According to r2SCAN+rVV10, KCuTeO5 in P21/m has a magnetic moment of 0.00 μB/atom.
According to r2SCAN + spin-orbit coupling, electron carriers in AgPN2 in No. 122 has a Seebeck coefficient (1e+18 cm⁻³ doping, 300 K) of -398 μV/K, a Seebeck coefficient (1e+19 cm⁻³ doping, 300 K) of -208 μV/K and a Seebeck coefficient (1e+20 cm⁻³ doping, 300 K) of -67 μV/K.
According to r2SCAN+U, K2MoCl2F4 in No. 12 has a magnetic moment of 0.22 μB/atom.
When Cu2S (P43212) is measured, the volume is 15.02 Å³/atom (diffraction). According to HSE06 hybrid DFT, Cu2S in No. 63 has an atomic volume of 17.2 A^3/atom.
At the r2SCAN+rVV10 level, ThSb in No. 221 shows a Th 6d contribution to N(EF) in states per eV per Th atom of 0.71, a Th 5f contribution to N(EF) in states per eV per Th atom of 0.15, a Sb 5s contribution to N(EF) in states per eV per Sb atom of 0.002 and a Sb 5p contribution to N(EF) in states per eV per Sb atom of 0.10.
At the rev-vdW-DF2 level, SnPbSSe in No. 6 shows a formation energy of -0.55 eV per atom.
According to r2SCAN+rVV10, BaSr2As6 in Cmmm has a computed band gap of 0.00 eV.
According to r2SCAN meta-GGA, Cu2HgSnS4 in No. 121 has a pressure coefficient of the highest-frequency mode of 6.8 cm-1/GPa, a mode Grüneisen parameter of the highest-frequency phonon of 1.41, a minimum mode Grüneisen parameter for frequencies at or above 50 cm-1 of 0.1 and a B of 71 GPa.